Within r²SCAN+rVV10, NbS₂BrCl (space group P1̄, triclinic) is found to have a Pugh's ratio B/G of 1.84, a longitudinal speed of sound of 3.58 km/s, a transverse elastic wave velocity vt of 2.01 km/s, an average speed of sound of 2.24 km/s, a Debye temperature (ΘD) of 234 K and a minimum lattice thermal conductivity κ_min of 0.52 W m-1 K-1.
Ti₂NbAlB₈ (space group P6/mmm, hexagonal) was studied in r²SCAN, where its ρλ along the worst axis equals 26.6 ×10⁻¹⁶ Ω m².
Within r²SCAN, Zr2Pd9Ga (space group P4/mmm) is found to have a Ga NQCC (absolute value) of 0.358 MHz and a position of the highest-frequency peak in the gallium NQR spectrum of 0.179 MHz.
Within HSE06 + SOC, Ag₂HgSiSeS₃ (space group Cm, monoclinic) is found to have an electrical conductivity per relaxation time σ/τ of the undoped material at 900 K of 0.0018 ×10¹⁸ per Ω m s.
Within r²SCAN+rVV10, a neutral vacancy on the zirconium sublattice in SrZrSe₃ (space group Pnma, orthorhombic) (under zirconium-rich conditions) is found to have a ΔEf of 6.59 eV.
Within r²SCAN, Sc₃ZrAl₂ (space group P4/mmm, tetragonal) is found to have a plasma energy of 3.45 eV, a Fermi-surface rms average of vF of 3.86 ×10⁵ m/s, a product of resistivity and mean free path of 16.9 ×10⁻¹⁶ Ω m², a ħω_p,min of 1.96 eV, a largest intraband plasma frequency of 3.99 eV and a ρλ along the most favorable axis of 13.0 ×10⁻¹⁶ Ω m².
In experiments on Fe0.75Pt0.25 (Pm-3m), the saturation moment per atom is 2.15 μB. Within HSE, Fe₃Pt (space group P2/m, monoclinic) is found to have a total magnetic moment per atom of 2.38 μB/atom.
Within r²SCAN+rVV10, RhVSe4 (space group Cm) is found to have a plasma energy of 0.95 eV, a Fermi-surface rms average of vF of 2.37 ×10⁵ m/s, a product of resistivity and mean free path of 138 ×10⁻¹⁶ Ω m², a ħω_p,min of 0.74 eV, a largest intraband plasma frequency of 1.15 eV and a ρλ along the most favorable axis of 89.7 ×10⁻¹⁶ Ω m².